## distorted-rutile NbO₂ (I4₁/a, tetragonal)
HSE06+D3 results
unit-cell parameter a: 13.626 Å
c-axis lattice parameter: 5.904 Å
experiment: a = 13.71, c = 5.985 Å (tetragonal, distorted rutile superstructure, X-ray diffraction)

## La₂Fe₂Al₂C (C2/m, monoclinic)
r2SCAN results
unit-cell parameter a: 11.32 Å
b: 4.169 Å
c-axis lattice parameter: 7.446 Å
ρ: 5.672 g cm⁻³
mean NN distance: 2.228 Å
lattice angle β of the conventional cell: 130.7 deg

## AgAlSe₂ (P3m1, trigonal), under uniaxial strain of +0.5% in the [1-100] direction
HSE06 results
unit-cell parameter a: 3.733 Å
c-axis lattice parameter: 7.138 Å
ρ: 5.665 g cm⁻³
mean NN distance: 2.547 Å
shortest center-to-vertex distance in the Se coordination polyhedron: 2.515 Å
maximum first-shell Se–neighbour separation r_max: 2.810 Å
experiment: unstrained AgAlSe2 (chalcopyrite, I-42d): density = 5.07 g/cm³ (X-ray)

## Zn₂In₂O₅ (R3m, rhombohedral), P substitutional on O (P_{O}) (site 5 of 5), substitution level 1/20
r2SCAN results
unit-cell parameter a: 3.456 Å
c-axis lattice parameter: 34.76 Å
mean distance between the dopant and the closest atom: 2.189 Å
ΔV_atom/V_atom: 3.285 %

## HfTiS4 (C2/c)
r²SCAN+rVV10 results
unit-cell parameter a: 11.62 Å
b: 7.056 Å
c-axis lattice parameter: 6.103 Å
ρ: 4.707 g cm⁻³
mean NN distance: 2.454 Å
lattice angle β of the conventional cell: 90.01 deg

## RbCl (R3m, rhombohedral), Cs substitutional on Rb (Cs_{Rb}) (site 1 of 2), substitution level 1/14
r2SCAN results
unit-cell parameter a: 4.578 Å
c-axis lattice parameter: 24.20 Å
average nearest-neighbor distance at the 6-coordinate dopant site: 3.409 Å
ΔV_atom/V_atom: 1.388 %

## rhombohedral BaTiO₃
r2SCAN results
unit-cell parameter a: 5.680 Å
c-axis lattice parameter: 6.993 Å
ρ: 5.946 g cm⁻³
mean NN distance: 2.052 Å
shortest center-to-vertex distance in the Ba coordination polyhedron: 2.777 Å
maximum first-shell Ba–neighbour separation r_max: 2.926 Å
experiment: a = 5.654, c = 6.954 Å (diffraction); BaTiO3 (P4mm): density = 6.02 g/cm³ (300 K)

## CsRbAu2Br2F4 (Cm)
PBEsol results
remark: doubtful
unit-cell parameter a: 10.10 Å

## ScMnAsO (P4/nmm, tetragonal), Hf substitutional on Sc (Hf_{Sc}), substitution level 1/8
PBEsol results
unit-cell parameter a: 3.660 Å
c-axis lattice parameter: 8.094 Å
average nearest-neighbor distance at the 4-coordinate dopant site: 2.092 Å
ΔV_atom/V_atom: -0.857 %

## Li4HF3 (Pm-3m)
r2SCAN results
unit-cell parameter a: 3.998 Å
ρ: 2.228 g cm⁻³
mean NN distance: 1.999 Å

## V₂MoTe₆ (P-6m2, hexagonal)
r²SCAN+rVV10 results
unit-cell parameter a: 3.586 Å
c-axis lattice parameter: 21.76 Å
ρ: 6.601 g cm⁻³
mean NN distance: 2.715 Å

## CSe2 (P42/mnm)
HSE06+D3 results
unit-cell parameter a: 5.822 Å
c-axis lattice parameter: 6.318 Å
ρ: 2.636 g cm⁻³
mean NN distance: 1.686 Å
shortest center-to-vertex distance in the Se coordination polyhedron: 1.686 Å
maximum first-shell Se–neighbour separation r_max: 1.686 Å